crystal	space group	system	theory	remark	result	measured
monoclinic lanthanum cerium beryllium nitride LaCeBeN3	P2_1/m	-	r²SCAN	-	field gradient Vzz (La) -10.5 ×10²¹ V/m²; field gradient's asymmetry (La) 0.21; quadrupole coupling size (La) 52.4 MHz; highest NQR line (La) 11.2 MHz; field gradient Vzz (Ce) -23.6 ×10²¹ V/m²; field gradient's asymmetry (Ce) 0.63	-
rock-salt GaN	Fm-3m	-1% uniaxial strain along [001]	r2SCAN0	-	calculated band gap 2.88 eV	unstrained GaN (2H, P63mc): band gap = 3.39 eV (300 K)
hexagonal scandium zinc gallium germanide Sc3ZnGa3Ge2(10-10)	P-62m	5.9 Å film	HSE	doubtful: it includes the strain energy of another functional's geometry	surface energy 1.01 J/m2	-
orthorhombic iron silicide Fe5Si	Cmmm	-	r²SCAN	-	nearest neighbours (Fe–Fe) 2.44 Å; nearest neighbours (Fe–Si) 2.46 Å	-
melt-quenched amorphous Hf0.1818Si0.1818N0.1818O0.4545	-	B_i center	HSE	this method missed its lab check in oxides; a learned potential made the glass; only 3 of 6 sites gave a value	standard deviation over sites of the vertical level above valence band (charge +1 to +2) 0.80 eV	-
monoclinic potassium lithium barium bromide KLiBaBr4	P2_1/m	-	r2SCAN+rVV10	-	mean Bader basin volume (K) 22.0 Å³; mean Bader basin volume (Li) 3.6 Å³; mean Bader basin volume (Ba) 27.9 Å³; mean Bader basin volume (Br) 41.4 Å³	-
orthorhombic Rb2SeS2	Cmc2_1	-	r2SCAN+rVV10	-	electron density of states mass 0.96 m_e; effective density of conduction states at 300 K 2.3e+19 per cm³; distance to the next conduction band 0.90 eV; hole mass 3.4 m_e; hole density of states mass 4.7 m_e; effective density of valence states at 300 K 2.5e+20 per cm³	-
monoclinic Sr4O2I3Br	Cm	-	r²SCAN	-	electron effective mass 0.54 m_e	-
monoclinic lithium yttrium uranium telluride Li3YU2Te6	C2/m	-	r2SCAN+rVV10 shifted to the HSE06 gap	-	calculated onset above band gap 0.04 eV; onset of direct absorption at 10 per μm 1.30 eV; direct absorption at 589 nm 16 per μm; efficiency of an ideal solar cell 0.5 μm thick by direct absorption 29.7 %	-
orthorhombic Gd-Ag-Al compound Gd2AgAl3	Pmm2	-	r²SCAN	-	volume 21.8 Å³/atom	-
YAl4	Imma	-	r²SCAN	-	volume 18.9 Å³/atom	-
monoclinic sodium mercury sulfide NaHgS	C2/m	-	r²SCAN	without LO-TO splitting	highest zone-center phonon 334 cm-1	-
tetragonal La2HfN2Se2	I4/mmm	electrons as charge carriers	HSE06 with spin–orbit coupling	-	Seebeck coefficient at 300 K (doping 1e+18 per cm³) -470 μV/K; Seebeck coefficient at 300 K (doping 1e+19 per cm³) -273 μV/K; Seebeck coefficient at 300 K (doping 1e+20 per cm³) -96 μV/K; Seebeck coefficient at 300 K (doping 1e+21 per cm³) -31 μV/K	-
orthorhombic Br	Fmmm	at 2 GPa	vdW-DF3-opt2	without LO-TO splitting	highest zone-center phonon 223 cm-1	Br (Cmce) at ambient pressure: highest zone-centre phonon = 301 cm⁻¹ (Raman spectroscopy)
monoclinic C6H3Cl3	C2/c	at 3 GPa	DFT-LDA	-	hole mass (harmonic mean over directions) 1.473 m_e	-
TiPt8/Si(001) interface	-	-	r²SCAN	-	interface energy -1.69 J/m²	-
Cs2AgNbS4	Fddd	-	G₀W₀@r2SCAN (with r2SCAN's spin-orbit coupling added)	-	calculated excess of the least direct gap over the band gap by G0W0 with spin-orbit coupling 0.12 eV	-
CdSe(100) (F-43m) covered by InGaAs2(001) (P-4m2) [zincblende (100)], lattice match 4	-	-	r2SCAN+rVV10 with HSE06 band edges	not checked against measurements	valence offset (film less substrate) 0.63 eV; conduction offset (film less substrate) -0.20 eV	-
tetragonal calcium bismuth arsenide Ca2BiAs2	P4/mbm	-	r2SCAN+rVV10	-	wavelength (dip in reflectance) 570 nm; reflectance (dip in reflectance) 45 %	-
monoclinic Y2MoO6	-	at 600 K	r²SCAN	-	lattice thermal conductivity 1.9 W/(m K); isotopically pure lattice thermal conductivity 1.9 W/(m K); lattice thermal conductivity in 100 nm grains 1.8 W/(m K); lattice thermal diffusivity 0.65 mm²/s; isochoric heat capacity 3.00 MJ/(m³ K); heat capacity weighted anharmonic linewidth percent of frequency 5.0	-
orthorhombic TlAgTeO3	Iba2	-	HSE	-	calculated band gap 3.28 eV	-
Sc2TaRu3	Cmmm	-	r²SCAN	-	interband ε2 (0.5 eV) 25; interband ε2 (0.75 eV) 18; interband ε2 (1 eV) 7.4; interband ε2 (1.25 eV) 10; interband ε2 (1.5 eV) 19; interband ε2 (2 eV) 23	-
tetragonal Ba4SbTe2Br	I4/mmm	-	GGA-PBEsol	-	shear modulus (Hill average) 16.34 GPa; Young's modulus (Hill average) 41.27 GPa; elastic constant C11 75.78 GPa; elastic constant C12 7.97 GPa; elastic constant C13 8.10 GPa	-
trigonal BiPtSbO6	P-31c	-	r²SCAN	-	hole mass (in the ab plane) 2.5 m_e; hole mass (along c) 0.99 m_e	-
cubic rubidium thallium chromium fluoride Rb2TlCrF6	Fm-3m	-	r2SCAN+U	-	electron density of states mass 18 m_e; effective density of conduction states at 300 K 1.9e+21 per cm³; distance to the next conduction band of its spin 0.00 eV; hole density of states mass 43 m_e; effective density of valence states at 300 K 7e+21 per cm³; distance to the next valence band of its spin 0.00 eV	-
orthorhombic Mg3Zn12GeF32(111)	Cmmm	-	r2SCAN+rVV10	-	surface energy 0.78 J/m2	-
RaFeTeO6	P312	-	r2SCAN+U	-	electron density of states mass 1.5 m_e; effective density of conduction states at 300 K 4.8e+19 per cm³; distance to the next conduction band of its spin 3.87 eV; distance to the conduction bottom of the other spin 1.32 eV; hole mass 4.5 m_e; hole density of states mass 3.4 m_e	-
orthorhombic MgSiN2	-	N_Si center, in the growth that favours it most	r2SCAN with HSE06 band edges	-	formation energy with Fermi level in mid gap 8.12 eV	-
cubic Mg-Rh-Cu-Ga compound MgRhCuGa	F-43m	-	r²SCAN	-	unscreened plasma energy of free electrons 7.24 eV; lowest plasmon 15.73 eV; plasmonic quality −ε1/ε2 at 633 nm 0.71; sunlight absorbed by an opaque piece 31 %; daylight through a 10 nm film 47 %; mean interband ε2 from 800 to 2500 nm 15	-
monoclinic palladium selenide PdSe2	P2_1/c	Cl_Se center	r2SCAN+rVV10 with HSE06 band edges	further charges may be stable	zero phonon line (hole capture at charge -1) 0.71 eV; relaxation energy (hole capture at charge -1) 0.14 eV; mean phonon energy (hole capture at charge -1) 16 meV; lower bound on the Huang Rhys factor (hole capture at charge -1) 8.9; classical barrier to nonradiative capture (hole capture at charge -1) 0.58 eV; emission peak if radiative (hole capture at charge -1) 0.57 eV	-
rhombohedral Ni-Au-In compound Ni2AuIn4	R-3m	-	r²SCAN	-	calculated band gap with spin-orbit coupling 0.00 eV	-
monoclinic La(SeO4)Cl	C2/m	-	r2SCAN shifted to the HSE06 gap	-	refractive index at 589 nm (along b) 1.73; refractive index at 589 nm (at 3° from c) 1.81; refractive index at 589 nm (nearly perpendicular to the bc plane) 1.84	-